Q: What does r2SCAN give for Sc5Zn2Bi (I4/mcm)?
A: The stiffness matrix element C11 is 134 GPa, the stiffness matrix element C12 is 32.4 GPa, the stiffness matrix element C13 is 55.7 GPa, the stiffness matrix element C33 is 99.0 GPa, the stiffness matrix element C44 is 58.4 GPa and the stiffness matrix element C66 is 37.7 GPa.

Q: What does r2SCAN give for Ba5Sr24 (R3m)?
A: The electron occupation of the 5p subshell per barium atom is 6.0 and the DOS-weighted average of E − EF over occupied Ba 5p states is -14.79 eV.

Task: estimate the r2SCAN result for hexagonal NaSm3SiS7 (#173).
Answer: electron Fröhlich parameter αe 1.79, Eb (electron polaron) 61 meV, polaron mass for electrons 1.2 m_e, Fröhlich polaron coupling constant for holes 2.44, binding energy E_pol of a hole polaron 83 meV and hole polaron effective mass 2.7 m_e

Task: estimate the PBE+D3 result for orthorhombic CoP.
Answer: ΔEf -0.71 eV per atom
When CoP (Pnma) is measured, the formation enthalpy is -30 kcal/mol (orthorhombic, 298 K).

Task: estimate the r2SCAN+rVV10 result for monoclinic Sr6TeSe3S2 (#12).
Answer: electron effective mass 0.40 m_e

Q: What does r2SCAN give for orthorhombic Hf2Zn3Al (#25)?
A: The volume-normalized absorption cross section of a small nanosphere in water (400–700 nm) is 15 μm²/μm³ and the volume-normalized absorption cross section of a small nanosphere in water (700–1350 nm) is 5.6 μm²/μm³.

Q: What does r2SCAN give for orthorhombic Ir4CuPt3 (#42)?
A: The calculated band gap is 0.00 eV.

Q: What does PBE0 give for cubic Co2FeSi (#225)?
A: The magnetic moment per atom is 1.50 μ_B/atom.
As measured, it has a saturation moment per atom of 1.45 μB (polycrystal, 4.2 K, SQUID magnetometry).